Task: estimate the HSE06 result for Rb4Cl3F [Cmmm].
Answer: calculated minimum vertical gap between the valence and conduction bands 6.11 eV and calculated band-gap energy (incl. SOC) 6.10 eV

Q: What does HSE06 give for HgZn$_{3}$Te$_{4}$ [Pmn2$_{1}$]?
A: The calculated minimum vertical gap between the valence and conduction bands is 1.57 eV.

Task: estimate the r2SCAN+rVV10 result for Sr2Mg2Sb3 [C2/m].
Answer: calculated minimum vertical gap between the valence and conduction bands 0.64 eV and calculated band-gap energy (incl. SOC) 0.51 eV

Task: estimate the GW (G0W0 from r2SCAN) result for scheelite-type barium molybdate.
Answer: calculated minimum vertical gap between the valence and conduction bands 6.61 eV, Z(VBM) 0.76, quasiparticle weight at the conduction band minimum 0.80, calculated band-gap energy (incl. SOC) 6.60 eV and calculated direct band gap with SOC 6.60 eV
Experimentally, it has an optical gap of 4.47 eV (scheelite, powder, ball-milled 30 min at 850 rpm, crystallite size 27 nm, UV-Vis absorption) and an optical gap of 4.3 eV (scheelite, powder, solid-state synthesis at 900 C, crystallite size 154 nm, UV-Vis absorption).

Q: What does r2SCAN give for Sr$_{2}$AgSbO$_{6}$ [P2$_{1}$/c]?
A: The calculated minimum vertical gap between the valence and conduction bands is 1.64 eV and the calculated band-gap energy (incl. SOC) is 1.45 eV.

Q: What does HSE06 give for LaGaTe2 [R-3m]?
A: The calculated minimum vertical gap between the valence and conduction bands is 1.80 eV, the calculated band-gap energy (incl. SOC) is 0.65 eV and the calculated direct band gap with SOC is 1.68 eV.

Task: estimate the r2SCAN+U result for CdMnO2Cl [P21/m].
Answer: calculated minimum vertical gap between the valence and conduction bands 1.86 eV

Task: estimate the HSE06 result for (NH4)2SeBr6 [Fm-3m].
Answer: calculated minimum vertical gap between the valence and conduction bands 2.59 eV, calculated band-gap energy (incl. SOC) 2.19 eV and calculated direct band gap with SOC 2.47 eV

Task: estimate the r2SCAN+U result for NiGeTeO6 [P-31c].
Answer: calculated minimum vertical gap between the valence and conduction bands 3.29 eV and calculated band-gap energy (incl. SOC) 2.92 eV

Q: What does HSE06 give for NaPb$_{2}$ScO$_{6}$ [R3]?
A: The calculated minimum vertical gap between the valence and conduction bands is 2.04 eV, the calculated band-gap energy (incl. SOC) is 2.00 eV and the calculated direct band gap with SOC is 2.04 eV.

Q: What does HSE06 give for Na$_{2}$Mg$_{3}$H$_{8}$ [C2/m]?
A: The calculated minimum vertical gap between the valence and conduction bands is 5.11 eV and the calculated band-gap energy (incl. SOC) is 4.80 eV.

Q: What does HSE06 give for Sr2Ge3O8 [C2/m]?
A: The calculated minimum vertical gap between the valence and conduction bands is 5.00 eV and the calculated band-gap energy (incl. SOC) is 4.67 eV.

Q: What does HISS give for CsDyZnTe$_{3}$ [Cmcm] (at the r2SCAN+rVV10 geometry) (remark: 4f levels left out)?
A: The calculated minimum vertical gap between the valence and conduction bands is 2.36 eV.
Measurements on CsDyZnTe3 (Cmcm) find a band gap of 2.12 eV (approximate value).

Q: What does HSE06 give for Se (selenium) [Cc]?
A: The calculated minimum vertical gap between the valence and conduction bands is 2.40 eV and the calculated band-gap energy (incl. SOC) is 2.09 eV.
Experimentally, Se (P3221) has a smallest direct gap of 1.95 eV (at an unstated temperature). Experimentally, Se (hexagonal, P3121) has a band gap of 1.74 eV (300 K, direct).

Q: What does HSE06 give for Ba$_{2}$SiPo$_{2}$S$_{2}$ [P2$_{1}$/m]?
A: The calculated minimum vertical gap between the valence and conduction bands is 1.74 eV, the calculated band-gap energy (incl. SOC) is 1.08 eV and the calculated direct band gap with SOC is 1.29 eV.

Q: What does HSE06 give for GdOAt [P4/nmm]?
A: The calculated minimum vertical gap between the valence and conduction bands is 3.87 eV and the calculated band-gap energy (incl. SOC) is 2.85 eV.

Q: What does HSE06+D3 give for SrP [P-62m]?
A: The calculated minimum vertical gap between the valence and conduction bands is 1.83 eV, the density is 3.66 g/cm3 and the decomposition energy ΔE$_{d}$ (compound minus competing phases) is -10 meV atom⁻¹.

Q: What does HSE06 give for spinel MgRh$_{2}$O$_{4}$ [Fd-3m]?
A: The calculated minimum vertical gap between the valence and conduction bands is 3.10 eV and the calculated band-gap energy (incl. SOC) is 3.10 eV.

Task: estimate the HSE06 result for Si$_{2}$TeS$_{3}$ [P222$_{1}$].
Answer: calculated minimum vertical gap between the valence and conduction bands 2.31 eV and calculated band-gap energy (incl. SOC) 2.28 eV

Task: estimate the HSE06 result for CdIrF$_{6}$ [R-3].
Answer: calculated minimum vertical gap between the valence and conduction bands 2.08 eV

Q: What does HSE06 give for Be$_{4}$As$_{2}$S [P3m1]?
A: The calculated minimum vertical gap between the valence and conduction bands is 2.67 eV.

Task: estimate the HSE06 result for As$_{5}$F$_{3}$ [P-3].
Answer: calculated minimum vertical gap between the valence and conduction bands 2.52 eV

Task: estimate the HSE06 result for Cs2AgVBr6 [Fm-3m].
Answer: calculated minimum vertical gap between the valence and conduction bands 2.51 eV

Task: estimate the HSE06 result for ZnBe$_{3}$Se$_{4}$ [I-42m].
Answer: calculated minimum vertical gap between the valence and conduction bands 3.53 eV, calculated band-gap energy (incl. SOC) 3.38 eV, density 4.59 g/cm3 and decomposition energy ΔE$_{d}$ (compound minus competing phases) 20 meV atom⁻¹